[LAK] zinc-blende AlAs (F-43m), +1.5% uniaxial strain along [001]: lowest zone-centre optic mode frequency (negative when imaginary) = 359.8 cm⁻¹
[hybrid DFT (HSE06)] Cs3RbTe4 (P-6m2): calculated E_gap = 1.68 eV
[hybrid DFT (HSE06)] orthorhombic Al₂O₂BrCl (Amm2): calculated E_gap = 5.59 eV
[hybrid DFT (HSE06)] B1 CaTe, at 8 GPa: calculated E_gap = 1.68 eV; vs experiment: CaTe (Fm-3m) at ambient pressure: optical gap 4.1 eV
[hybrid DFT (HSE06)] monoclinic As₂PoTe₂ (P2₁/c): calculated minimum direct band gap = 1.05 eV
[PET-MAD-S 1.6 (machine-learned potential)] tetragonal Pt₂Si (I4/mmm) (remark: doubtful; without LO-TO splitting): highest Γ-point phonon frequency = 323 cm⁻¹
[DFT (PBE)] hexagonal CuBe₃ (P6₃/mmc): volume = 8.9 Å³ per atom
[DFT (r2SCAN)] tetragonal Cs₂Ag₂F₅ (P4/mmm) (remark: the magnetic order is undecided): highest magnetic moment on any atom = 0.19 μB, saturation magnetization = 0.00 T, absolute DOS spin polarization at EF = 0.0 %, energetic preference for ferromagnetism over the lowest-lying alternative ordering = -1 meV per magnetic atom
[DFT (PBEsol)] orthorhombic WO₂Cl₂ (Fmm2): volume = 21.8 Å³ per atom
[DFT (r2SCAN)] rhombohedral TcRh₃ (R3̄m): lowest principal resistivity ρ_min at 300 K (phonon scattering only) = 9.31 μΩ-cm, electrical resistivity anisotropy ratio (max/min) = 3.36, r2SCAN electron-phonon resistivity at 77 K in the Ziman approximation = 1.49 μΩ-cm, temperature coefficient of the phonon-limited resistivity at 300 K in r2SCAN = 0.373 % per K, Drude momentum relaxation time at T = 300 K calculated with r²SCAN = 8.3 fs, intraband plasma energy at the r2SCAN level = 6.96 eV
[DFT (r2SCAN)] monoclinic La₂Fe₂Ge₂N (C2/m): volume = 19.0 Å³ per atom
[hybrid DFT (HSE06)] SbO2 (Pnna): calculated E_gap = 3.37 eV; vs experiment: SbO2 (phase not stated): optical gap 2.95 eV (UV spectroscopy)